beta-MoSi2 in P6222 was studied in DFT (r2SCAN), where its bulk over shear modulus equals 1.34, its longitudinal sound speed equals 8.35 km/s, its transverse sound speed equals 5.10 km/s, its mean sound speed equals 5.64 km/s, its Debye temperature equals 708 K and its minimum lattice thermal conductivity equals 1.8 W/(m K). When MoSi2 (I4/mmm) is measured, the Debye temperature is 759 K (single crystal, from elastic constants, from pulse-echo elastic constants at room temperature).
VRh₂Al₃ in P4/mmm, tetragonal was studied in DFT (r2SCAN), where its mean Bader basin volume (V) equals 14.5 Å³, its mean Bader basin volume (Rh) equals 22.3 Å³ and its mean Bader basin volume (Al) equals 7.7 Å³.
Within r2SCAN+U, SrNiCo₂F₈ in P2/m, monoclinic is found to have a shear modulus of 29.4 GPa, a Young's modulus of 76.5 GPa, a Poisson ratio of 0.30, a density of 4.40 g/cm³, a hydrostatic bulk modulus of 60.3 GPa and a universal anisotropy index of 3.4.
Within r2SCAN+rVV10 with HSE06 band edges, the rhombohedral GeTe(112̄0)/rhombohedral RbErO₂(101̄4) interface (remark: 4f levels left out) is found to have a valence offset (film less substrate) of 2.26 eV and a conduction offset (film less substrate) of -2.13 eV.
Within r2SCAN+SOC, holes in Li2NbO3 in C2/m (remark: The undoped crystal's own electrons and holes change the coefficient by 10 μV/K or more up to 10¹⁸ per cm³ at 600 K and up to 10¹⁹ at 900 K, and the second set's often at heavier doping and lower temperature too. Those values hang on the gap, and on giving electrons and holes the same relaxation time. r2SCAN usually makes a gap too narrow. HSE06 gives these bands a gap of 1.64 eV) is found to have a Seebeck coefficient at 300 K (doping 1e+18 per cm³) of 627 μV/K, a Seebeck coefficient at 300 K (doping 1e+19 per cm³) of 430 μV/K, a Seebeck coefficient at 300 K (doping 1e+20 per cm³) of 238 μV/K and a Seebeck coefficient at 300 K (doping 1e+21 per cm³) of 93 μV/K.
the tetragonal AlInP₂(100) [zincblende (110)]/tetragonal InGaAs₂(112) [zincblende (110)] interface, fit 3 was studied in r2SCAN+rVV10 (remark: not checked against measurements), where its valence offset (film less substrate) equals -0.74 eV and its conduction offset (film less substrate) equals 0.83 eV.
Within DFT (r2SCAN), Ce3UN6 in R-3 is found to have a mean Bader basin volume (Ce) of 17.6 Å³, a mean Bader basin volume (U) of 15.3 Å³ and a mean Bader basin volume (N) of 15.5 Å³.
Within hybrid DFT (HSE06), Sr₆NiRu₂O₁₂ in C2/m, monoclinic is found to have an electronic permittivity of 4.97, a refractive index of 2.23, a birefringence of 0.172, a reflectance below the gap of 0.145 and an electronic polarisability of 39.1 Å³ per formula unit.
Within DFT (r2SCAN), KAgP2O6 in P21/c is found to have a highest phonon frequency of 1314 cm-1, a highest longitudinal phonon frequency at gamma of 1314 cm-1, a mean phonon frequency of 450 cm-1, a Debye temperature of the mean phonon frequency of 863 K, a widest phonon gap of 87 cm-1 and a zero point energy of 83.7 meV/atom.
ZrTa3N6 in P21/m was studied in DFT (PBEsol), where its net moment equals 0.0 μB per atom.
Within DFT (r2SCAN), a (112̄0)-oriented surface of hexagonal MnSb is found to have a work function of 4.5 eV.
RbNbSe3 in Cmc21 (+2% biaxial strain in the (001) plane) was studied in SOGGA11 (remark: doubtful: it relaxed to a cell whose proportions differ from the given one's by over 8%), where its lowest optical phonon at the zone centre (negative if imaginary) equals 13.78 cm⁻¹.
Within DFT (r2SCAN), a (101)-oriented surface of Ni₄FeS₄ in I4̄2m, tetragonal (Ni termination above S, Ni, S and NiFe) is found to have a work function of 5.0 eV.
Ag₆Zn₂Ga₃ in R3̄m, rhombohedral was studied in DFT (r2SCAN), where its energy of formation equals 0.0 eV per atom.
Within DFT (r2SCAN), ordered In₀.₅Ga₀.₅VO₄ in C2/m, monoclinic is found to have a transverse speed of sound in a polycrystal of 3.456 km/s and an elastic Debye temperature of 493.0 K.
Sr₃AgF₇ in Cmcm, orthorhombic was studied in DFT (r2SCAN), where its rms displacement along one axis at 298 K (Ag) equals 0.177 Å, its rms displacement along one axis at 298 K (Sr) equals 0.100 Å and its rms displacement along one axis at 298 K (F) equals 0.128 Å.
Ca₂AgGeSi₂ in Fmmm, orthorhombic was studied in DFT (r2SCAN), where its states at the Fermi level equals 0.14 per eV per atom.
Within r2SCAN+rVV10, amorphous Hf58Sr42 oxynitride with 35% N (remark: a learned potential made the glass) is found to have a harmonic heat capacity (500 K) of 0.332 J/(g K) and a harmonic heat capacity (600 K) of 0.340 J/(g K).
Within DFT (r2SCAN), La₂MnPd₃Sn₄ in P4̄m2, tetragonal is found to have an elastic constant (C11) of 135 GPa, an elastic constant (C12) of 53.3 GPa, an elastic constant (C13) of 81.7 GPa, an elastic constant (C33) of 120 GPa and an elastic constant (C66) of 31.1 GPa.
Mg7NiO8 in R-3m was studied in r2SCAN+U (remark: the magnetic order is undecided), where its largest atomic moment equals 1.69 μB, its magnetisation equals 0.16 T and its lead of parallel spins over the best other order equals 0.0 meV per magnetic atom.
Rh₃Zn₂Sb in P3̄m1, trigonal (+3% uniaxial strain along [11-20]) was studied in DFT (r2SCAN), where its lattice constant a equals 4.337 Å, its lattice constant c equals 5.295 Å, its density equals 10.59 g/cm³, its mean distance to the nearest neighbour equals 2.581 Å, its shortest distance from Sb to its first shell of neighbours equals 2.628 Å and its longest distance from Sb to its first shell of neighbours equals 2.681 Å.
Within hybrid DFT (HSE06), amorphous (Al₂O₃)₀.₃₂₁(SiO₂)₀.₅₀₇(Y₂O₃)₀.₁₇₂ (remark: a learned potential made the glass) is found to have a theoretical gap with tail states of 5.558 eV.
Within r2SCAN+rVV10 with HSE06 band edges, the cubic RuSi(100)/cubic MgSe₂(100) interface is found to have a valence offset (film less substrate) of 1.09 eV and a conduction offset (film less substrate) of -0.88 eV.
Within DFT (r2SCAN), Ra₃Ga₃NbSi₂O₁₄ in P321, trigonal is found to have a field gradient Vzz (Nb) of -5.89 ×10²¹ V/m², a field gradient's asymmetry (Nb) of 0.00, a quadrupole coupling size (Nb) of 45.6 MHz, a highest NQR line (Nb) of 7.59 MHz, a field gradient Vzz (Si) of -2.24 ×10²¹ V/m² and a field gradient's asymmetry (Si) of 0.00.
Ag₂ZnBi in P4/mmm, tetragonal was studied in DFT (r2SCAN), where its permittivity at 633 nm (ε1) equals -16 and its permittivity at 633 nm (ε2) equals 23.
SrCuCmS₃ in Cmcm, orthorhombic was studied in DFT (r2SCAN), where its distance to the next valence band of its spin equals 0.00 eV.
H at an interstitial site in InSiTe in R3̄m, rhombohedral was studied in DD-RSH-CAM, where its transition level above valence band (+1/-1) equals 0.43 eV and its transition level below conduction band (+1/-1) equals 0.49 eV.
A N-on-O substitution in PdSeO₄ in C2/c, monoclinic (site 8f at 0.02 0.23 0.08) was studied in r2SCAN with HSE06 band edges, where its zero phonon line (hole capture at charge -1) equals 2.37 eV, its relaxation energy (hole capture at charge -1) equals 0.40 eV, its mean phonon energy (hole capture at charge -1) equals 63 meV, its lower bound on the Huang Rhys factor (hole capture at charge -1) equals 6.3, its classical barrier to nonradiative capture (hole capture at charge -1) equals 2.46 eV and its emission peak if radiative (hole capture at charge -1) equals 1.97 eV.
LaCuO3 in Pnma was studied in DFT (r2SCAN), where its mean electron mass equals 1.10 electron masses.
YVO3 in P63cm was studied in r2SCAN+U, where its nearest neighbours (V–O) equals 1.88 Å and its nearest neighbours (Y–O) equals 2.23 Å.
Within DFT (r2SCAN), SrFeIO6 in P312 is found to have a field gradient Vzz (Sr) of -4.55 ×10²¹ V/m², a field gradient's asymmetry (Sr) of 0.00, a quadrupole coupling size (Sr) of 33.6 MHz, a highest NQR line (Sr) of 5.60 MHz, a field gradient Vzz (Fe) of 2.89 ×10²¹ V/m² and a field gradient's asymmetry (Fe) of 0.02.
Within r2SCAN with HSE06 band edges, an Al-on-Ti substitution in Ca₄TiN₄ in P1̄, triclinic is found to have an emission width at 300 K (electron capture at charge 0) of 0.47 eV.